Computed values

TaCo6Ga5 (space group Cmmm) | r2SCAN meta-GGA | V/N: 12.2 Å^3/atom
scheelite-type LuVO4, point defect C_O, 1 out of 16 | HSE06 hybrid DFT | calculated widest DOS gap near the Fermi level EF: 2.032 eV | calculated energy gap between occupied and unoccupied states: 2.032 eV | net spin magnetization integrated over the cell: 2 Bohr magnetons; vs experiment: undoped LuVO4 (I41/amd): band gap = 3.79 eV (normal-incidence reflectance maximum)
Pd2GeO6 (space group C2/m), two-dimensional crystal, 2 monolayers | HSE06+D3(BJ) | calculated Eg^dir: 3.312 eV
K3Cu2RhF9 (space group P-3m1) | r2SCAN meta-GGA | closest Cu–F contact distance: 2.01 Å | closest Rh–F contact distance: 2.03 Å | closest K–F contact distance: 2.82 Å
Tl3GeTe3 (space group R-3), temperature: 600, bands: hse06, carriers: holes, doping: 19 | perturbation theory (r2SCAN) | ε∞ (AMSET input): 13.8
Li4Ca2ThAs4 (space group Immm) | r2SCAN with spin–orbit coupling | spin splitting of the valence band: 0.00 meV | linear spin-splitting coefficient for holes: 0.00 eV Å | SOC-induced conduction-band spin splitting: 0.00 meV | k-linear conduction-band spin-splitting coefficient: 0.00 eV Å
Cu3PO4(0001) (space group P-3m1), 3 O termination above 3 Cu, from the bulk band edges | HSE06 hybrid DFT | surface ionization potential: 5.88 eV
V9Se8 (space group P1) | HSE06 hybrid DFT | calculated band-gap energy: 0.80 eV
RbU(BO3)2 (space group R-3) | r2SCAN+U | U-site μ_spin magnitude (incl. SOC): 0.83 Bohr magnetons
CaCu5-type YCu5 | r2SCAN meta-GGA | imaginary dielectric function ε2 (interband only) at 0.5 eV: 84 | imaginary dielectric function ε2 (interband only) at 0.75 eV: 60 | imaginary dielectric function ε2 (interband only) at 1 eV: 29 | imaginary dielectric function ε2 (interband only) at 1.25 eV: 18 | imaginary dielectric function ε2 (interband only) at 1.5 eV: 11 | imaginary dielectric function ε2 (interband only) at 2 eV: 9.7
YSc5Ga6 (space group Immm) | r2SCAN meta-GGA | D_calc: 5.25 g/cm^3
SrAl4O7 (space group C2/c), point defect Se_Al (site 1 of 2), 1 out of 8 | BEEF-vdW (remark: doubtful: it includes the strain energy of another functional's geometry) | ΔE_sub: 8.94 eV
CaMnF6 (space group R-3), point defect Sn_Ca, 1 out of 4 | r2SCAN meta-GGA | cell parameter a: 5.240 Å | c-axis length: 14.21 Å | avg. dopant–NN distance (6 neighbors): 1.981 Å | per-atom volume change ΔV/V0: 1.817 %
Sr2ZrO4 (space group Pbam), Zr on Sr's site | r2SCAN with HSE06 band edges (remark: further charges may be stable) | number of unpaired spins in charge state +2: 0.00 | number of unpaired spins in charge state +1: 1 | number of unpaired spins in charge state 0: 2
HeBa3In2O6 (space group I4/mmm) | HSE06 hybrid DFT | calculated band-gap energy: 3.31 eV
Cd(OH)Cl(10-10) (space group P63mc), a half-occupied layer of O2H2 termination above CdCl | r2SCAN+rVV10 | Δz of surface O (positive away from the slab center): -0.29 Å | Δz of surface H (positive away from the slab center): -0.04 Å
Ca9Nb7O24 (space group P-1) | r2SCAN meta-GGA | shear modulus μ: 80 GPa | E-modulus: 207 GPa
Sc2InGaN4 (space group R3m) | r2SCAN meta-GGA | lowest optical phonon frequency at Γ (imaginary shown as negative): 103.8 cm-1 | κ_lat ⊥ c at 300 K: 6.553 W/mK
P2Te (space group C2/m) | r2SCAN+rVV10 | CIE 1976 lightness: 68 | a*: 3 | CIE b*: 0.00 | C*: 3
Ca3Fe3SbSi2O14 (space group P321) | r2SCAN+U | energy separation between the spin-up and spin-down valence band maxima: 0.16 eV | opposite-spin CBM relative to the overall CBM: 0.18 eV
La4Rh8P9 (space group Cmcm) | r2SCAN meta-GGA | La 5d partial density of states at the Fermi level per eV per La atom: 0.33 | La 4f partial density of states at the Fermi level per eV per La atom: 0.081 | Rh 4d partial density of states at the Fermi level per eV per Rh atom: 0.47 | P 3p partial density of states at the Fermi level per eV per P atom: 0.24
Gd2TiO5 (space group P21/c) | r2SCAN meta-GGA | shear modulus μ: 37.0 GPa | E-modulus: 100 GPa | Poisson's ratio: 0.35 | D_calc: 6.39 g/cm^3 | bulk modulus −V(∂P/∂V): 105 GPa | universal elastic anisotropy index: 5.0
MnFe4B2P(110) (space group I4/mcm), 2 Fe termination above Mn2P2 and, on the other side, B termination above Fe4B2 | r2SCAN meta-GGA | mean specific surface energy: 2.27 J m-2 | mean direction-averaged surface stress (tensile positive): 3.3 N/m
CsInTe2 (space group I-42d) | r2SCAN meta-GGA | bulk modulus K: 16 GPa